RPA+ on HSE06's orbitals run on ZrO2, Cr migration by the interstitial mechanism, monoclinic, charge +3, unpaired electrons: 3 (remark: this method missed its lab check) finished: ΔE_m ([1 0 1] direction) = 2.42 eV
r2SCAN run on TaPt3(100) slab (Pmmn, no. 59) finished: E_surf = 2.0 J m⁻²
r2SCAN with HSE06 band edges run on cubic BaSnO3 (Pm-3m), Dy on Ba's site (remark: further charges may be stable; 4f levels left out) finished: E(+1/0) - E_VBM = 2.50 eV, E_CBM - E(+1/0) = 0.01 eV
PBEsol run on YScO2 (R-3m, no. 166), neutral oxygen self-interstitial, 28-atom cell, from the pure elements finished: E_form = -5.7 eV
r2SCAN+rVV10 run on Ba2GeTe2S2(10-1) slab (P21/m, no. 11), top layer Ba, then Te and 2 S, from the bulk band edges finished: surface ionization energy = 4.2 eV
r2SCAN+rVV10 run on melt-quenched amorphous C51Si32N17 (mass density 2.909 g cm⁻³) (remark: a learned potential made the glass) finished: tensile modulus = 296.082 GPa, mean coordination number ⟨r⟩ = 3.560, average distance between bonded atoms = 1.741 Å, energy of formation = 0.053 eV/atom, pressure (−Tr(σ)/3) = 0.406 GPa
PBEsol run on Sc2ZrGaC (P4/mmm, no. 123) finished: incompressibility = 121 GPa
r2SCAN run on ZrAl2Si (Cmcm) finished: electronic DOS in a window of about ±0.2 eV centered on the Fermi energy = 0.266 states/eV per atom
PBEsol run on cubic spinel CdIn2O4, -1% uniaxial strain along [001] finished: lowest ω_opt(Γ) (< 0 if imaginary) = 80.39 cm⁻¹
r2SCAN+rVV10 run on CsAg2YCl6 (R3) finished: electron DOS mass m_de = 0.42 mₑ, effective density of states for electrons at T = 300 K = 6.9e+18 cm^-3, spacing of the two lowest CBs = 1.02 eV, hole mass = 1.9 mₑ, density of states effective mass of holes = 6.0 mₑ, N_v at 300 K = 3.7e+20 cm^-3
r2SCAN run on Y3O (R-3c, no. 167) finished: room-temperature resistivity = 78 micro-ohm cm
r2SCAN+rVV10 with HSE06 band edges run on CaAl2Si2-type BaCd2As2 (P-3m1), interstitial H, in the growth that favours it most finished: defect formation energy ΔH_D,q (q = +1, E_F = E_V) = 1.09 eV, defect formation energy ΔH_D,q (q = -1, E_F = E_V) = 2.16 eV
r2SCAN run on AgV4Se8 (F-43m) finished: V atomic magnetic moment μ(V) = 1.56 μB
r2SCAN shifted to the HSE06 gap + spin-orbit coupling run on KBiCd2F8 (Pmmm) finished: photon energy at which the direct absorption coefficient reaches 1 μm⁻¹ = 5.57 eV, calculated absorption threshold measured from the band-gap energy = 0.30 eV, photon energy at which the direct absorption coefficient reaches 10 μm⁻¹ = 5.74 eV, α_direct at λ = 589 nm = 0.00 per μm, limiting efficiency of a 0.5-micrometre-thick solar cell based on the direct absorption spectrum = 0.0 %
r2SCAN run on Ag8Zn4Bi (I4/mmm, no. 139) finished: ε_2 at 3 eV excluding the intraband (Drude) term = 11, ε_2 at 5 eV excluding the intraband (Drude) term = 3.3
PET-OMAD-S (machine-learned potential) run on In4Ga2N3As3 (P3m1, no. 156) finished: G_VRH = 24.99 GPa, VRH Young's modulus = 67.94 GPa, c11 = 109.3 GPa, c12 = 67.91 GPa, c13 = 52.47 GPa, c33 = 164.7 GPa
r2SCAN run on GaAl3N4 (Cm, no. 8) finished: energy above the convex hull = 5 meV atom⁻¹, cohesive energy of the solid = 5.48 eV/atom, volumetric mass density = 4.03 g/cc
r2SCAN run on Hf2Ru5ZnB2 (P4/mbm, no. 127) finished: EFG V_zz (Hf) = -9.09 ×10²¹ V/m², η_Q(Hf) = 0.68, magnitude of the Hf quadrupole coupling constant = 741 MHz, highest ν_NQR(Hf) = 151 MHz, EFG V_zz (Zn) = 1.09 ×10²¹ V/m², η_Q(Zn) = 0.00
HSE06 run on Fr4CuSb2Cl12 (C2/m, no. 12) finished: calculated energy band gap = 1.0 eV
PBEsol run on rock-salt InN, -2.4% biaxial strain in the (001) plane finished: lowest ω_opt(Γ) (< 0 if imaginary) = 164.1 cm⁻¹
r2SCAN+rVV10 run on C10H20CaN2O8S2 (P-1), (112) surface, ending in O over H, from the bulk band edges finished: surface electron affinity = 1.5 eV
r2SCAN run on AcO(OH) (P21) finished: EFG V_zz (Ac) = 11.8 ×10²¹ V/m², η_Q(Ac) = 0.76, EFG V_zz (H) = 4.05 ×10²¹ V/m², η_Q(H) = 0.05, magnitude of the H quadrupole coupling constant = 0.280 MHz, highest ν_NQR(H) = 0.213 MHz
mTASK run on ZrSn2S6 (P-31m, no. 162), atomically thin sheet, 1 layer finished: calculated energy band gap = 2.0 eV
r2SCAN run on La2Ir3Ge5 (Ibam) finished: heat of formation = -0.8 eV/atom
PBEsol run on In4SiO8 (C2/m), at 8 GPa finished: electron effective mass m* = 0.22 mₑ
r2SCAN run on MgRh4Sn6 (I-42m, no. 121) finished: Rh 4d projected DOS at the Fermi level (states/eV per Rh atom) = 0.29, Sn 5s projected DOS at the Fermi level (states/eV per Sn atom) = 0.028, Sn 5p projected DOS at the Fermi level (states/eV per Sn atom) = 0.18
r2SCAN+rVV10 run on monoclinic BiVO4(010) on a Gd3NbO7(010) substrate finished: work of separation = 1.20 J m⁻², shortest interfacial contact distance = 2.04 Å, interfacial dipole = 0.231 eV
r2SCAN run on YTaFe (P4/nmm, no. 129) finished: volume = 20 Å^3/atom
r2SCAN with HSE06 band edges run on Mg2SiO4 (Fd-3m, no. 227), lithium substitutional on magnesium (remark: further charges may be stable) finished: number of unpaired electrons per defect of charge 0 = 1, number of unpaired electrons per defect of charge -1 = 0.00
r2SCAN+D3(BJ) run on C8H4N2 (P21/c), at 2 GPa finished: volume = 10 Å^3/atom; vs expt.: C8H4N2 (P21/c) at ambient pressure: volume = 11.77 Å³/atom (293 K, diffraction)
r2SCAN run on MgTi2Pd8 (C2/m, no. 12) finished: free-carrier plasma energy without interband screening = 3.01 eV, minimum unscreened plasma energy over polarizations = 2.79 eV, energy of the lowest plasmon mode = 8.76 eV, total solar absorptance of an opaque surface = 38 %, T_vis of a 10 nm film = 16 %, spectral extent of optical hyperbolicity = 0.00 eV
r2SCAN run on NaMg2TcN4 (Pmn21, no. 31) finished: magnitude of the Mg quadrupole coupling constant = 3.90 MHz, highest ν_NQR(Mg) = 1.09 MHz, EFG V_zz (Tc) = -5.66 ×10²¹ V/m², η_Q(Tc) = 0.06, magnitude of the Tc quadrupole coupling constant = 17.6 MHz, highest ν_NQR(Tc) = 2.94 MHz